LuBiO4 [P2/c] | PET-OMat-S+D3(BJ) (machine-learned potential) | incompressibility 132 GPa
Sr2RhCu3Sb4 (strontium rhodium copper antimonide) [P-4m2, tetragonal] | r²SCAN | Re(ε) at 633 nm -3.6 | imaginary part of the dielectric function at 633 nm 8.0
TlScW2O8 (thallium scandium tungsten oxide) [C2/c, monoclinic] | r²SCAN | mean Tl Bader volume 23.6 Å^3 | mean Sc Bader volume 8.8 Å^3 | mean W Bader volume 9.0 Å^3 | mean O Bader volume 12.7 Å^3
Sr2CaSbO6 [P21/c, monoclinic] | r²SCAN | elastic constant C46 5.3 GPa
intermetallic Mg2LiNi [P4/mmm, tetragonal] | r²SCAN | atomic volume 16 Å^3/atom
claudetite (arsenic(III) oxide) [P21/c, monoclinic] | r²SCAN+rVV10 (remark: without LO-TO splitting) | maximum zone-center phonon frequency (no LO-TO splitting) 854 cm^-1; vs experiment: highest zone-centre phonon = 814 cm⁻¹ (Raman)
In2Po3 [Imm2, orthorhombic] | r²SCAN+rVV10 | atomic volume 38 Å^3/atom
Ge5Si3C6 [Cm] | WC | calculated bandgap energy 0.0 eV
Y2Ir3Pd2B4 (yttrium iridium palladium boride) [Fmmm, orthorhombic] | r²SCAN | interband contribution to ε2 at 3 eV 8.6 | interband contribution to ε2 at 5 eV 8.9
intermetallic Ba2PdPtCu6 [R-3m, rhombohedral] | r²SCAN | interband contribution to ε2 at 3 eV 11 | interband contribution to ε2 at 5 eV 4.5
YNb2B6 [P6/mmm] | r²SCAN | zz component of the B electric-field-gradient tensor in its principal axis system -0.44 ×10²¹ V/m² | EFG asymmetry parameter η at the B site 0.03 | magnitude of the B quadrupole coupling constant 0.431 MHz | highest-frequency B NQR line 0.216 MHz
Sr2FeSnO6 [P4/mmm] | r²SCAN+U | oxygen 2p occupation number per atom 5.2 | mean energy of the filled oxygen 2p states measured from the Fermi level -2.62 eV